In5Te (Cmmm) / r2SCAN / interband part of Im ε(ω) at a photon energy of 3 eV 11 / interband part of Im ε(ω) at a photon energy of 5 eV 2.7
Cs4Sn3Br10 (I4/mmm) / r2SCAN+rVV10 / hull distance 7 meV atom⁻¹ / cohesive energy E_c 3.10 eV atom⁻¹ / calculated density 4.13 g cm⁻³ / heat of formation with spin-orbit effects included -1.425 eV atom⁻¹
CaPdCuGa (R3m) / r2SCAN / plasma energy 6.42 eV / r.m.s. Fermi speed 8.30 ×10⁵ m/s / figure of merit ρ_0λ 10.8 ×10⁻¹⁶ Ω m² / ω_p,min 3.86 eV / max. plasma freq. 7.37 eV / best-axis ρλ 8.48 ×10⁻¹⁶ Ω m²
Sc₂SeSF₂ (P2₁/m), (4,4) superlattice / HSE06 / atomic volume 14.4 Å³ per atom
CaPbSeO6 (P312) / r2SCAN / enthalpy of formation -1.36 eV atom⁻¹
TiAgAu (P4/nmm) / r2SCAN / titanium 3d density of states at the Fermi energy per eV per titanium atom 0.74 / silver 4d density of states at the Fermi energy per eV per silver atom 0.040 / gold 5d density of states at the Fermi energy per eV per gold atom 0.057
amorphous Ga52In39Zn9 oxide / r2SCAN (remark: a learned potential made the glass) / low-frequency dielectric constant 13.909
bismuth orthotantalate (BiTaO₄) (I4₁/amd) / MS1 / atomic volume 15.9 Å³ per atom; vs experiment: BiTaO4 (Pnna): volume 13.72 Å³/atom (diffraction)
Mn₂P₂S₇ (C2) / r2SCAN / n-type DOS effective mass 1.8 m0 / effective DOS N_c (T = 300 K) 6.2e+19 cm^-3 / energy of the next same-spin conduction band above the lowest conduction band 0.04 eV / hole eff. mass 2.6 m0 / DOS effective mass m*_DOS (holes) 4.2 m0 / effective density of states at the valence band edge at room temperature 2.2e+20 cm^-3
BaZrF6 (Cmme), +3% biaxial strain in the (001) plane / PBEsol / E_strained − E_unstrained 10.04 meV atom⁻¹ / average in-plane normal stress (+ tensile, − compressive) 3.625 GPa
Hf₄GeC₂ (Cmcm) / r2SCAN / lightness in the CIE L*a*b* color space 70 / colour parameter a* 0.00 / CIELAB yellow-blue coordinate b* -1 / CIE 1976 a,b chroma 1
Ca(SCN)₂·2H₂O (Pnma), holes / r2SCAN+SOC / S (300 K, doping 1e+18 cm⁻³) 711 μV/K / S (300 K, doping 1e+19 cm⁻³) 512 μV/K / S (300 K, doping 1e+20 cm⁻³) 314 μV/K / S (300 K, doping 1e+21 cm⁻³) 122 μV/K
MgCu₂SiS₄ (Pmn2₁), iridium atom occupying a magnesium lattice site, 1 out of 4 / PBEsol / M_tot per cell 1 μB / largest single-site spin moment (m_max) 0.413 μB
K₃NbSe₄ (Pnma), tungsten atom occupying a niobium lattice site / HSE06 / (+1/0) donor level above the valence band 1.66 eV / (+1/0) donor level below the conduction band 1.00 eV / (0/-1) acceptor level above the valence band 2.55 eV / (0/-1) acceptor level below the conduction band 0.11 eV
Lu₂SnCl₂ (P3̄m1) / r2SCAN+rVV10 / enthalpy of formation -1.63 eV atom⁻¹
gold(100) [Fm3̄m] contact to copper cadmium germanium selenide (001) [I4̄2m] / r2SCAN+rVV10 with HSE06 band edges (remark: this method failed a lab check: a barrier's change between two metals on one substrate) / n-type Schottky barrier 0.0966 eV / p-type Schottky barrier 0.731 eV
germanium/Al₀.₇₅Ga₀.₂₅As₀.₃₇₅P₀.₆₂₅ interface, coherently strained to (110)-oriented GaAs / HSE06+SOC (remark: this method failed a lab check: barrier for electrons) / electron barrier from Ge into Al₀.₇₅Ga₀.₂₅As₀.₃₇₅P₀.₆₂₅ -0.00923 eV
AcBr3 (P63/m) / r2SCAN+rVV10 / average Ac vibrational frequency ω_av 81 cm^-1 / average Br vibrational frequency ω_av 107 cm^-1
MgVPd₂ (P4/mmm) / mBEEF / atomic volume 14.6 Å³ per atom
copper(100) [Fm3̄m] on a strontium zirconate (010) [Pnma] substrate / r2SCAN+rVV10 / shortest distance across the interface 2.00 Å / interface dipole barrier 1.49 eV
lanthanum scandate (100) [Pnma] on a tungsten(110) [Im3̄m] substrate / r2SCAN+rVV10 (remark: carriers leaked into the film; this method missed its lab check) / high-frequency relative permittivity ε_∞ of the film normal to the interface 4.65
C₂H₈FN₄O₄P (Cc), -1.6% strain applied along the [001] axis / DD-r2SCANH / calculated smallest valence-to-conduction band gap at the same k-point 9.313 eV
lithium orthothioborate (Li₃BS₃) (Pnma), temp. 600 K / r2SCAN / frequency at which the normalised accumulated lattice thermal conductivity for 100 nm crystallites reaches 50% 52 cm^-1 / frequency at which the normalised accumulated lattice thermal conductivity for 100 nm crystallites reaches 90% 129 cm^-1
Sr₂RhAuIn₄ (Amm2) / r2SCAN / volume-normalized absorption cross section of a small nanosphere in water (400–700 nm) 17 μm²/μm³ / volume-normalized absorption cross section of a small nanosphere in water (700–1350 nm) 6.6 μm²/μm³